We ran r2SCAN+U on ZnFeGaO4 [Imma] (at 300 K) and found that its 50% thermal conductivity accumulation frequency is 67 cm⁻¹ and its 90% thermal conductivity accumulation frequency is 152 cm⁻¹.
When orthorhombic ZnZr$_6$N$_4$ [Cmcm] is calculated with r2SCAN, the real part of the dielectric constant at a wavelength of 633 nm is -3.8 and the ε$_2$ at 633 nm is 18.
When monoclinic Rh$_2$Pt$_5$Cu$_2$ [C2/m] is calculated with r2SCAN, the principal component of the electric field gradient at the rhodium site is -1.55 ×10²¹ V/m², the rhodium electric field gradient (EFG) asymmetry parameter is 0.45, the principal component of the electric field gradient at the copper site is 1.51 ×10²¹ V/m², the copper electric field gradient (EFG) asymmetry parameter is 0.10, the modulus of the copper nuclear quadrupole coupling e²Qq/h is 8.02 MHz and the Cu NQR frequency ν$_{NQR}$ (highest line) is 4.02 MHz.
When a film of V$_3$Rh on InAlAs$_2$(001) is calculated with r2SCAN with HSE06 band edges (remark: this method failed its lab check), the p-type Schottky barrier height is 0.78 eV.
When monoclinic Ge$_2$TeSe [Pm] is calculated with r2SCAN+rVV10, the band center ε_5p − E$_F$ of occupied Te states is -3.57 eV, the occupation n_4p per Se atom is 4.3 and the band center ε_4p − E$_F$ of occupied Se states is -3.90 eV.
We ran r2SCAN on La6RhIn2 [P-62m] and found that its average Bader volume of La is 29.5 Å³, its average Bader volume of Rh is 30.1 Å³ and its average Bader volume of In is 40.4 Å³.
When triclinic AuSiF$_6$ [P-1] is calculated with r2SCAN, the G-modulus is 13.4 GPa, the modulus of elasticity in tension is 35.1 GPa, the Poisson coefficient is 0.30, the mass density is 5.58 g/cm3, the inverse volume compressibility is 25.8 GPa and the universal anisotropic index is 11.
When a neutral vacancy on the O sublattice (V$_\text{O}$) in cubic Ba$_2$ScHfO$_6$ [Fm-3m] (30-site supercell, all Δμ = 0 relative to the elemental phases) is calculated with MACE-MPA-0 (machine-learned potential), the formation energy E$_f$ is 0.26 eV.
When a vertical WS$_2$/W$_{0.5}$Mo$_{0.5}$Se$_2$ heterostructure of monolayers is calculated with HSE06 with r2SCAN's spin-orbit shift, the calculated bandgap of W0.5Mo0.5Se2 is 1.759 eV and the calculated bandgap of WS$_2$ is 2.044 eV.
When Nb at the Zr position (Nb$_\text{Zr}$) in K2NiF4-type Ba$_2$ZrS$_4$ (at the allowed chemical potentials that minimize its formation energy) is calculated with r2SCAN+rVV10 with HSE06 band edges (remark: further charges may be stable; The perfect crystal gains by a distortion that a defect or a carrier set off in another calculation, so it is probably unstable at 0 K, and these numbers are for the undistorted form), the E$_f$(q = +1, E$_F$ = E$_{VBM}$) is -0.90 eV, the E$_f$(q = 0, E$_F$ = E$_{VBM}$) is 0.09 eV and the E$_f$(q = -1, E$_F$ = E$_{VBM}$) is 2.18 eV.
When monoclinic KOsCl$_6$ [C2/c] is calculated with r2SCAN+rVV10, the formation energy per atom is -1.14 eV per atom.
When amorphous SiO$_2$-Al$_2$O$_3$-Na$_2$O (molar ratio 87:8.5:4.5) is calculated with r2SCAN+rVV10 (remark: a learned potential made the glass; the cells have voids), the k$_{min}$(300 K) in the Cahill-Pohl model is 1.0 W m-1 K-1, the Cahill–Pohl κ$_{min}$ in the high-temperature limit is 1.2 W m-1 K-1, the speed of sound (longitudinal) is 5.59 km s⁻¹ and the transverse sound velocity is 3.36 km s⁻¹.
When tetragonal Rb$_2$NaVOF$_5$ [I4mm] (temperature: 300 K) is calculated with r2SCAN+U, the 50% thermal conductivity accumulation frequency is 48 cm⁻¹ and the 90% thermal conductivity accumulation frequency is 124 cm⁻¹.
We ran HSE06 + spin-orbit coupling on monoclinic In$_3$AsTeSe$_2$ [Cm] and found that its n$_i$(600 K) is 4.1e+14 cm⁻³ and its n$_i$(900 K) is 3.1e+16 cm⁻³.
When tetragonal MnNiRh$_{14}$ [P4/mmm] is calculated with r2SCAN, the free-carrier plasma frequency is 5.45 eV, the root mean square (RMS) electron velocity on the Fermi surface is 3.53 ×10⁵ m/s, the ρ$_{0λ}$ product is 6.64 ×10⁻¹⁶ Ω m², the minimum plasma frequency is 4.57 eV, the ħω_p (max) is 5.83 eV and the product of resistivity and electron mean free path along the most favourable axis is 5.97 ×10⁻¹⁶ Ω m².
When orthorhombic Zn$_2$SiAs$_3$ [Imm2] is calculated with r2SCAN, the incompressibility is 71 GPa.
We ran HSE06+BSE on tetragonal Cs$_2$InCl$_5$ [P4/mmm] and found that its E$_b$ (lowest direct exciton) is 1.481 eV, its E$_{opt}$ (first bright exciton) is 3.442 eV and its n at 589 nm including e–h interaction is 1.737.
In experiments on unstrained SiS2 (bulk chain structure of edge-sharing tetrahedra, Ibam), the highest zone-centre phonon is 630 cm⁻¹ (Raman). We ran rVV10 on CdI2-type SiS2 [P-3m1] (+1% uniaxial strain along [11-20], other dimensions held) (remark: without LO-TO splitting) and found that its highest Γ-point phonon frequency is 537 cm⁻¹.
When monoclinic Ti$_2$Ni$_4$Zn$_3$ [C2/m] is calculated with r2SCAN, the cell volume per atom is 12.4 Å³ per atom.
We ran r2SCAN on tetragonal ZrMnGa$_5$ [P4/mmm] and found that its elastic tensor component C$_{11}$ is 174 GPa, its elastic tensor component C$_{12}$ is 26.0 GPa, its elastic tensor component C$_{13}$ is 79.6 GPa, its elastic tensor component C$_{33}$ is 152 GPa, its elastic tensor component C$_{44}$ is 61.0 GPa and its elastic tensor component C$_{66}$ is 46.3 GPa.
When trigonal TlCeCoF$_6$ [P-31c] is calculated with r2SCAN+U shifted to the HSE06 gap, the n(0) is 1.53, the electronic dielectric constant is 2.33, the refractive index at a wavelength of 589 nm is 1.54, the long-wavelength Δn is 0.026, the double refraction for 589 nm light is 0.027 and the Abbe number V$_d$ is 59.
We ran r2SCAN on BaGe4O9 [P321] (at 600 K) and found that its lattice thermal conductivity along the a axis is 1.4 W m-1 K-1, its lattice thermal conductivity along [010] is 1.4 W m-1 K-1 and its lattice thermal conductivity κ$_l$ in the c direction is 3.5 W m-1 K-1.
We ran r2SCAN+rVV10 on hexagonal InGa$_3$Te$_4$ [P6$_3$mc] and found that its G-modulus is 16.0 GPa, its modulus of elasticity in tension is 39.5 GPa, its Poisson coefficient is 0.24, its mass density is 5.47 g/cm3, its inverse volume compressibility is 22.2 GPa and its universal anisotropic index is 1.8.
We ran r2SCAN+rVV10 shifted to the HSE06 gap on C16H12N2O4S [P-1] and found that its n(0) is 1.89, its electronic dielectric constant is 3.58, its refractive index at a wavelength of 589 nm is 1.98, its long-wavelength Δn is 0.593, its double refraction for 589 nm light is 0.732 and its Abbe number V$_d$ is 12.